Simulation summary

[LDA] TaTi3Sb2P2 (space group P3m1), at the lattice parameters of ZrTi3Sb2P2: computed band gap = 0.00 eV
[LDA] Cl (space group Cmce) (remark: doubtful: it relaxed to a cell whose proportions differ from the given one's by over 8%; without LO-TO splitting): ω_max(Γ) = 450 cm-1; vs measured: highest zone-centre phonon 539 cm⁻¹ (Raman spectroscopy)
[r²SCAN] KLi2Cu3As2 (space group R-3m): E_hull = 38 meV per atom, crystal binding energy relative to isolated atoms = 3.10 eV/atom, calculated density = 4.12 g/cm³
[WC] Mg4SSe2Te (space group Pmm2): lowest ω_opt(Γ) (< 0 if imaginary) = 49.09 cm-1
[r²SCAN] La6Sn2C (space group Fm-3m): E_f = -0.58 eV/atom
[r²SCAN+rVV10] GeNbSb2O5 (space group P21), no spin: calculated density = 5.81 g/cm³, crystal binding energy relative to isolated atoms = 5.22 eV/atom
[r²SCAN] RuPd3Ge4 (space group Pm): average Ru-site bond length (10 nearest neighbors) = 2.717 Å
[r²SCAN] ZrCuAgIn (space group F-43m): wavelength at the reflectance minimum = 410 nm, reflectivity at the dip = 38 %
[r²SCAN+rVV10] Ca5SnSe6 (space group C2/m): E_hull = 26 meV per atom, crystal binding energy relative to isolated atoms = 4.56 eV/atom, calculated density = 4.20 g/cm³, energy of formation including the spin-orbit interaction = -1.997 eV/atom
[r²SCAN] BaPtAuIn (space group R3m): In 5s orbital occupancy per atom = 1.4, barycentre of the filled part of the In 5s band referenced to the Fermi energy = -6.07 eV, In 5p orbital occupancy per atom = 2.4, barycentre of the filled part of the In 5p band referenced to the Fermi energy = -3.19 eV
[PBEsol] SrLaAuGa (space group F-43m): E_f = -0.56 eV/atom
[r²SCAN] Sr2CoPtN (space group P4/mmm): magnitude of the Co spin magnetic moment with spin-orbit coupling = 1.40 Bohr magnetons
[r²SCAN+rVV10 shifted to the HSE06 gap] Na2LaTmTe4 (space group P2/m): refractive index n (λ → ∞) = 2.60, high-frequency relative permittivity = 6.78, real part of the complex refractive index at 589 nm = 2.94, birefringence Δn at long wavelengths = 0.166, birefringence value (Δn) at λ = 589 nm = 0.294, absorption threshold for vertical transitions at α = 1 μm⁻¹ = 2.69 eV
[r²SCAN+rVV10] InAlO3 (space group P63/mmc): elastic shear modulus = 99 GPa, elastic modulus = 257 GPa
[r²SCAN] Zr2Ni2Sn (space group P42/mnm): vibrational Helmholtz energy A_vib at 50 K = 28 meV per atom, vibrational Helmholtz energy A_vib at 100 K = 25 meV per atom, vibrational Helmholtz energy A_vib at 200 K = 6 meV per atom, vibrational Helmholtz energy A_vib at 298 K = -25 meV per atom, vibrational Helmholtz energy A_vib at 600 K = -161 meV per atom, vibrational Helmholtz energy A_vib at 1000 K = -402 meV per atom
[r²SCAN+rVV10] C22H12N4 (space group P-1): E_hull = 319 meV per atom, crystal binding energy relative to isolated atoms = 5.54 eV/atom, calculated density = 1.41 g/cm³
[r²SCAN] TiSb (space group P213): Ti 3d orbital occupancy per atom = 3.1, barycentre of the filled part of the Ti 3d band referenced to the Fermi energy = -1.64 eV, Sb 5s orbital occupancy per atom = 1.6, barycentre of the filled part of the Sb 5s band referenced to the Fermi energy = -9.96 eV, Sb 5p orbital occupancy per atom = 3.6, barycentre of the filled part of the Sb 5p band referenced to the Fermi energy = -3.62 eV
[r²SCAN] Sr2MgIr3Ga4 (space group P-4m2): Ir 5d orbital occupancy per atom = 8.3, barycentre of the filled part of the Ir 5d band referenced to the Fermi energy = -2.40 eV, Ga 4s orbital occupancy per atom = 1.3, barycentre of the filled part of the Ga 4s band referenced to the Fermi energy = -6.76 eV, Ga 4p orbital occupancy per atom = 2.4, barycentre of the filled part of the Ga 4p band referenced to the Fermi energy = -2.97 eV
[r²SCAN+rVV10] YBiSe3 (space group P21/m): principal component of the electric field gradient at the yttrium site = 1.28 ×10²¹ V/m², yttrium electric field gradient (EFG) asymmetry parameter = 0.69, principal component of the electric field gradient at the bismuth site = 7.90 ×10²¹ V/m², bismuth electric field gradient (EFG) asymmetry parameter = 0.06, Bi quadrupolar coupling constant CQ (absolute value) = 80.6 MHz, frequency of the uppermost Bi NQR line = 13.4 MHz
[r²SCAN with spin–orbit coupling] scheelite-type BaWO4, CB electrons: max. power factor/τ (T = 300 K) = 17 ×10¹⁰ W/(m K² s), max. power factor/τ (T = 600 K) = 24 ×10¹⁰ W/(m K² s), max. power factor/τ (T = 900 K) = 23 ×10¹⁰ W/(m K² s)
[r²SCAN] Rh2GeSi (space group Pmn21): absorption cross section per particle volume (C_abs/V) for a small sphere immersed in water, 400 to 700 nm = 9.0 μm²/μm³, absorption cross section per particle volume (C_abs/V) for a small sphere immersed in water, 700 to 1350 nm = 4.4 μm²/μm³
[r²SCAN] La6Pt3Te (space group P21/m): plasma frequency = 1.56 eV, vF,rms = 1.79 ×10⁵ m/s, resistivity–mean free path product (ρλ) = 39.4 ×10⁻¹⁶ Ω m², lowest plasma frequency ωp = 1.18 eV, largest principal plasma frequency = 1.80 eV, resistivity–mean free path product along the best axis = 30.9 ×10⁻¹⁶ Ω m²
[r²SCAN+rVV10] K2AgCl3F (space group Immm): Ag 4d projected DOS at the Fermi level (states/eV per Ag atom) = 0.93, Cl 3p projected DOS at the Fermi level (states/eV per Cl atom) = 0.36, F 2p projected DOS at the Fermi level (states/eV per F atom) = 0.31
[LDA] Mn3AlB4 (space group Pmmm): net magnetic moment μ = 0.24 μB per atom